First-principles data

Task: estimate the r2SCAN result for HfNb3Ru4 [Pmmm].
Answer: average Hf Bader charge 1.58 e, average Nb Bader charge 1.12 e and average Ru Bader charge -1.24 e

Task: estimate the r2SCAN result for NaH2PO4·H2O [#33].
Answer: H–O nearest-neighbor distance 0.97 Å, P–O nearest-neighbor distance 1.50 Å and Na–O nearest-neighbor distance 2.34 Å

Task: estimate the r2SCAN+rVV10 result for Ba10Bi3Sb3 [P-62m].
Answer: occupation n_5p per Ba atom 6.0, occupied Ba 5p band centre relative to the VBM -14.23 eV, occupation n_6s per Bi atom 1.8, occupied Bi 6s band centre relative to the VBM -10.11 eV, occupation n_6p per Bi atom 4.9 and occupied Bi 6p band centre relative to the VBM -1.63 eV

Q: What does r2SCAN+SOC give for a Nb-for-Mo substitution in molybdenum phosphide (MoP) [#156] (site fraction 1/18)?
A: The near-Fermi-level density of states (DOS, window half-width ≈ 0.4 eV) is 0.406 states/eV per atom.

As measured, CuO (C2/c) has a Debye temperature of 390 K (calorimetric, low-temperature heat capacity).
Q: What does r2SCAN give for CuO [P42/mmc]?
A: The B/G is 5.66, the longitudinal sound velocity v_L is 5.80 km/s, the transverse acoustic velocity is 2.19 km/s, the Debye sound velocity v_D is 2.49 km/s, the T_D is 335 K and the amorphous limit of the lattice thermal conductivity is 1.2 W/mK.

Task: estimate the r2SCAN result for the (312) surface plane of WSi [#198].
Answer: specific surface energy 2.60 J m-2

Task: estimate the r2SCAN result for CrAu14In [#38].
Answer: occupation n_3d per Cr atom 5.0, DOS-weighted average of E − E_F over occupied Cr 3d states -1.72 eV, occupation n_5d per Au atom 9.7, DOS-weighted average of E − E_F over occupied Au 5d states -4.42 eV, occupation n_5s per In atom 1.3 and DOS-weighted average of E − E_F over occupied In 5s states -6.33 eV

In experiments on TiB (Pnma), the formation enthalpy is -160.25 kJ/mol (298 K).
Task: estimate the r2SCAN result for FeB-type titanium monoboride.
Answer: formation energy from the elements -0.90 eV per atom

Task: estimate the PBEsol+DMFT result for Ba2Ni3PdP8 [#115].
Answer: maximum dynamically screened moment of a d shell in the paramagnetic state 0.059 μ_B, largest instantaneous d-electron local moment 0.978 μ_B and mass enhancement m*/m 1.116

Task: estimate the r2SCAN+U result for Ra2YCr3O8 [#123].
Answer: density of states at the Fermi level 0.12 per eV per atom

Q: What does r2SCAN with HSE06 band edges give for a Sn-for-Ga substitution in corundum-type gallium oxide (Δμ at the growth limit of lowest defect ΔH_f) (remark: further charges may be stable)?
A: The defect formation energy of the +1 charge state for E_F at the valence band edge is -2.71 eV and the defect formation energy of the 0 charge state for E_F at the valence band edge is 1.89 eV.

Task: estimate the r2SCAN+rVV10 result for glassy 60.8ZrO2–26.6Ta2O5–12.7HfO2 (mol%) (remark: a learned potential made the glass; this method failed its lab check; its conductivities tend to be low).
Answer: thermal conductivity at 300 K from Allen-Feldman theory 0.883 W/mK and thermal diffusivity at 300 K 0.357 mm²/s

Q: What does r2SCAN give for Sc8GeAs3Te4 [#166]?
A: The mean interband ε″ (800–2500 nm) is 4.5.

Q: What does HSE06 give for Ag3PuBr8 [#166]?
A: The calculated energy gap for one spin direction is 3.12 eV.

Task: estimate the HSE06 result for Tl2MgVF6 [Fm-3m].
Answer: calculated bandgap energy 2.77 eV

Q: What does r2SCAN give for ordered Hf2In0.5Al0.5 [#12]?
A: The atomic volume is 20.9 Å³/atom.

Task: estimate the r2SCAN result for Sc3IrO6 [#148] (temperature: 600 K).
Answer: wavenumber below which modes carry 50% of the heat in a polycrystal with 100 nm grains 80 cm⁻¹ and wavenumber below which modes carry 90% of the heat in a polycrystal with 100 nm grains 268 cm⁻¹

Task: estimate the r2SCAN result for Ba2YZrO6 [#12] (+1.5% isotropic strain within the (010) plane).
Answer: near-Fermi-level density of states (DOS, window half-width ≈ 0.2 eV) 0.991 states/eV per atom, strain energy 4.648 meV atom⁻¹ and mean in-plane stress σ_∥ (positive = tensile) 3.318 GPa

Q: What does PBEsol give for Sc2N [#186]?
A: The softest optical mode frequency at q = 0 (negative if unstable) is 55.11 cm⁻¹, the phonon-limited basal-plane resistivity at 300 K is 28.95 μΩ-cm, the phonon-limited resistivity along the c axis at 300 K is 61.25 μΩ-cm, the electron-phonon mass enhancement parameter λ is 0.291 and the electron mean free path (EMFP) at 300 K is 4.576 nm.

Q: What does r2SCAN+rVV10 give for C8H17NO8 [#2]?
A: The formation energy from the elements is -0.62 eV per atom.

Q: What does r2SCAN give for ScCu2Si [Cmcm]?
A: The electric field gradient V_zz at Sc is 1.64 ×10²¹ V/m², the asymmetry parameter of the electric field gradient at Sc is 0.44, the abs(C_Q) for Sc is 8.72 MHz, the highest pure quadrupole resonance frequency of scandium is 1.83 MHz, the electric field gradient V_zz at Cu is 2.13 ×10²¹ V/m² and the asymmetry parameter of the electric field gradient at Cu is 0.99.

Task: estimate the r2SCAN result for Ta5WMo4 [P4/mmm].
Answer: Drude plasma energy ħΩ_p 7.24 eV, rms band velocity at the Fermi level 7.47 ×10⁵ m/s, bulk resistivity × electron mean free path 7.87 ×10⁻¹⁶ Ω m², ħω_p,min 6.03 eV, ħω_p (max) 7.77 eV and product of resistivity and electron mean free path along the most favourable axis 6.86 ×10⁻¹⁶ Ω m²

Task: estimate the r2SCAN + spin-orbit coupling result for CsTlInCl3 [#12].
Answer: valence-band spin splitting Δ_v 0.00 meV, spin-splitting coefficient α_VB 0.00 eV Å, conduction-electron spin splitting 0.00 meV and conduction band spin splitting parameter α_c 0.00 eV Å

Task: estimate the r2SCAN result for cuspidine-type Gd4Ga2O9 (temperature: 600 K).
Answer: phononic part of the thermal conductivity for heat flow along the crystallographic a axis 1.7 W/mK, LTC along the b-axis 1.5 W/mK and lattice thermal conductivity along the c axis 1.4 W/mK